Simulation summary

Formula  Space group  System  Functional  Result  experimental value
rock salt PbS  -  started as rocksalt  DFT-LDA  G_Hill 35.12 GPa; isotropic Young's modulus in the Voigt–Reuss–Hill (VRH) scheme 89.73 GPa; single-crystal elastic constant C11 168.0 GPa; single-crystal elastic constant C12 16.73 GPa; single-crystal elastic constant C44 19.80 GPa; Poisson's ratio from the Hill-averaged bulk and shear moduli 0.277  shear modulus 27.9 GPa (isotropic average of measured elastic constants), Young's modulus 83.3 GPa (galena), C11 127 GPa (galena, single crystal, 298 K), C12 28.9 GPa (galena, 298 K), C44 24.8 GPa (cubic), Poisson's ratio 0.28 (300 K, ultrasonic pulse-echo)
cubic ordered LiBr₀.₂₅Cl₀.₇₅  Pm3̄m  -  PET-OMAD-S (machine-learned potential)  G_Hill 21.53 GPa; isotropic Young's modulus in the Voigt–Reuss–Hill (VRH) scheme 53.34 GPa; maximum phonon frequency at Γ (simulation cell) 299.7 cm^-1; ΔE_mix vs. Fm3̄m LiCl and Fm3̄m LiBr 12.18 meV atom⁻¹; Poisson's ratio from the Hill-averaged bulk and shear moduli 0.239; polycrystalline longitudinal elastic wave velocity vl 4.932 km s⁻¹  -
tetragonal CuRhCoMo  I4̄m2  -  PET-OMat-S (machine-learned potential)  G_Hill 76.13 GPa; isotropic Young's modulus in the Voigt–Reuss–Hill (VRH) scheme 204.9 GPa; single-crystal elastic constant C11 286.5 GPa; single-crystal elastic constant C12 215.5 GPa; single-crystal elastic constant C13 176.9 GPa; single-crystal elastic constant C33 282.9 GPa  -
triclinic W₃HfSe₈  P1  -  MACE-MPA-0 (machine-learned potential)  G_Hill 38.45 GPa; isotropic Young's modulus in the Voigt–Reuss–Hill (VRH) scheme 98.44 GPa; Poisson's ratio from the Hill-averaged bulk and shear moduli 0.280; polycrystalline longitudinal elastic wave velocity vl 3.687 km s⁻¹; polycrystalline shear wave velocity 2.038 km s⁻¹; Debye characteristic temperature from elastic data 247.6 K  -
orthorhombic Ni₄ZrHfSi₄  Cmmm  -  PET-OMAD-S (machine-learned potential)  G_Hill 65.17 GPa; isotropic Young's modulus in the Voigt–Reuss–Hill (VRH) scheme 173.5 GPa; maximum phonon frequency at Γ (simulation cell) 506.5 cm^-1; ΔE_mix vs. I4/mmm ZrNi₂Si₂ and I4/mmm HfNi₂Si₂ -0.163 meV atom⁻¹; Poisson's ratio from the Hill-averaged bulk and shear moduli 0.331; polycrystalline longitudinal elastic wave velocity vl 5.801 km s⁻¹  -
fcc Ir  -  -  MACE-MPA-0 (machine-learned potential)  G_Hill 227.7 GPa; isotropic Young's modulus in the Voigt–Reuss–Hill (VRH) scheme 584.0 GPa; single-crystal elastic constant C11 706.2 GPa; single-crystal elastic constant C12 317.5 GPa; single-crystal elastic constant C44 253.2 GPa; Poisson's ratio from the Hill-averaged bulk and shear moduli 0.282  shear modulus 214 GPa, Young's modulus 510 GPa (in tension), C11 580 GPa (single crystal, 300 K), C12 249 GPa (fcc), C44 256 GPa (single crystal, 300 K), Poisson's ratio 0.26 (fcc, 298 K, annealed)
zinc-blende ZnSe  F-43m  -1% biaxial strain in the (001) plane  DFT (PBEsol)  G_Hill 28.67 GPa; isotropic Young's modulus in the Voigt–Reuss–Hill (VRH) scheme 75.46 GPa; ΔE vs. the undeformed cell 1.355 meV atom⁻¹; direction-averaged in-plane stress σip (positive for tension) -0.852 GPa; Poisson's ratio from the Hill-averaged bulk and shear moduli 0.316  unstrained ZnSe (F-43m): shear modulus 29.1 GPa, Young's modulus 69 GPa, Poisson's ratio 0.29
B3 AlP  -  -  DFT (PBE)  G_Hill 47.22 GPa; isotropic Young's modulus in the Voigt–Reuss–Hill (VRH) scheme 119.1 GPa; single-crystal elastic constant C11 125.9 GPa; single-crystal elastic constant C12 61.34 GPa; single-crystal elastic constant C44 60.93 GPa; maximum phonon frequency at Γ (simulation cell) 426.3 cm^-1  -
monoclinic Zn₂CdMgO₄  Cm  -  MACE-MPA-0 (machine-learned potential)  G_Hill 31.70 GPa; isotropic Young's modulus in the Voigt–Reuss–Hill (VRH) scheme 86.51 GPa  -